First-principles data

1. tellurium(IV) oxide in Pbcn: HSE06 formation enthalpy -0.9 eV atom⁻¹; vs measured: TeO2 (P43212): formation enthalpy = -322.7 kJ/mol (298.15 K)
2. Mg<sub>2</sub>In<sub>2</sub>Ga<sub>15</sub> in R-3m: r²SCAN formation enthalpy 0.1 eV atom⁻¹
3. NiIr<sub>2</sub>Pt in Pmm2: r²SCAN formation enthalpy 0.0 eV atom⁻¹
4. Y<sub>15</sub>RuAu<sub>16</sub> in Fm-3m: r²SCAN formation enthalpy -0.8 eV atom⁻¹
5. Li<sub>4</sub>CdGe<sub>2</sub>TeSe<sub>6</sub> in Cc: r2SCAN+rVV10 formation enthalpy -0.8 eV atom⁻¹
6. chalcopyrite LiInTe2 in I-42d: PBEsol formation enthalpy -0.6 eV atom⁻¹
7. NiCuSn in I4/mmm: PBEsol formation enthalpy -0.2 eV atom⁻¹
8. Fe2NbIn in P4/mmm: r²SCAN formation enthalpy 0.1 eV atom⁻¹
9. Y<sub>x</sub>La<sub>1−x</sub>B<sub>6</sub> (x = 0.75) in Pm-3m, random alloy: r²SCAN formation enthalpy -0.5 eV atom⁻¹
10. Nb<sub>3</sub>V<sub>3</sub>B<sub>4</sub> in Amm2: r²SCAN formation enthalpy -0.7 eV atom⁻¹
11. RuNi<sub>3</sub>Al<sub>4</sub> in Im-3m: r²SCAN formation enthalpy -0.7 eV atom⁻¹
12. Ti<sub>2</sub>Ir in I4/mcm: r2SCAN+SOC formation enthalpy -0.6 eV atom⁻¹
13. YSc<sub>3</sub>Pt<sub>2</sub> in Pmc2<sub>1</sub>: r²SCAN formation enthalpy -1.0 eV atom⁻¹
14. GePoO4 in I41/amd: r²SCAN formation enthalpy -1.4 eV atom⁻¹
15. calcium tungsten oxide in Cmcm: r2SCAN0 formation enthalpy -2.7 eV atom⁻¹; vs measured: CaWO4 (I41/a): formation enthalpy = -392.5 kcal/mol (298 K)
16. Cu<sub>4</sub>MgO<sub>3</sub> in P2/c: r²SCAN formation enthalpy -1.1 eV atom⁻¹